{"formula": "orthorhombic Sc6Ru2Bi", "sg": "Immm", "xc": "r2SCAN", "R at λ = 450 nm [%]": 48, "R at λ = 550 nm [%]": 50, "R at λ = 633 nm [%]": 52, "R at λ = 650 nm [%]": 52}
{"formula": "rhombohedral Sr2AuAl", "sg": "R3m", "xc": "r2SCAN+SOC", "remark": "doubtful: it includes the strain energy of another functional's geometry", "formation energy [eV per atom]": -0.54}
{"formula": "monoclinic C10H12Cl2O4", "sg": "P2_1/c", "xc": "r2SCAN+rVV10", "energy above the ground-state hull [meV/atom]": 247, "E_coh per atom [eV per atom]": 4.61, "density [g/cm^3]": 1.59}
{"formula": "NaCuZrS3", "sg": "Cmcm", "xc": "HSE06 with spin–orbit coupling", "a-axis Seebeck coefficient αa (undoped, T = 900 K) [μV K⁻¹]": -106, "Seebeck coefficient along b at zero doping and T = 900 K [μV K⁻¹]": -635, "undoped c-axis Seebeck coefficient at 900 K [μV K⁻¹]": 812}
{"formula": "orthorhombic BaCu2HfS4", "sg": "I222", "xc": "r2SCAN", "occupied S 3p band centre relative to the VBM [eV]": -3.38}
{"formula": "trigonal Sr3Pd4Sn2As2", "sg": "P-3m1", "xc": "HSE06", "calculated band gap [eV]": 0.00}
{"formula": "cubic Pb4SeS3", "sg": "Pm-3m", "xc": "PBEsol", "volume [Å3/atom]": 26.5}
{"formula": "monoclinic Be2Si2AsP3", "sg": "C2", "xc": "PET-OMat-S (machine-learned potential)", "shear sound speed (polycrystalline) [km/s]": 4.715, "Debye characteristic temperature from elastic data [K]": 597.9}
{"formula": "orthorhombic VOBr2", "sg": "Immm", "xc": "r2SCAN+U+rVV10", "Weiss constant θ [K]": 61}
{"formula": "triclinic Bi2S6O21", "sg": "P-1", "case": "tin dopant on a bismuth site, Wyckoff 2i, x = 0.33, y = 0.41, z = 0.72, growth conditions giving the defect its lowest formation energy", "xc": "r2SCAN with HSE06 band edges", "defect formation energy of the 0 charge state for EF at the valence band edge [eV]": 1.54, "defect formation energy of the -1 charge state for EF at the valence band edge [eV]": 3.85}
{"formula": "orthorhombic SrSn2F11", "sg": "Cmmm", "xc": "r2SCAN", "average Bader volume per Sr atom [Å^3]": 17.2, "average Bader volume per Sn atom [Å^3]": 9.3, "average Bader volume per F atom [Å^3]": 16.0}
{"formula": "γ-TeO2", "case": "+4.5% [010]/[001] shear strain", "experiment": "unstrained TeO2 (P41212): refractive index 2.35; unstrained TeO2 (alpha, tetragonal paratellurite, P41212): electronic permittivity 5.38 (single crystal, along c, 300 K, FT-IR reflectance)", "xc": "r2SCAN", "frequency of the lowest Γ-point optical mode (negative values denote imaginary frequencies) [1/cm]": 53.64, "direction-averaged optical dielectric constant": 4.567, "long-wavelength refractive index n∞ averaged over polarisation directions": 2.137}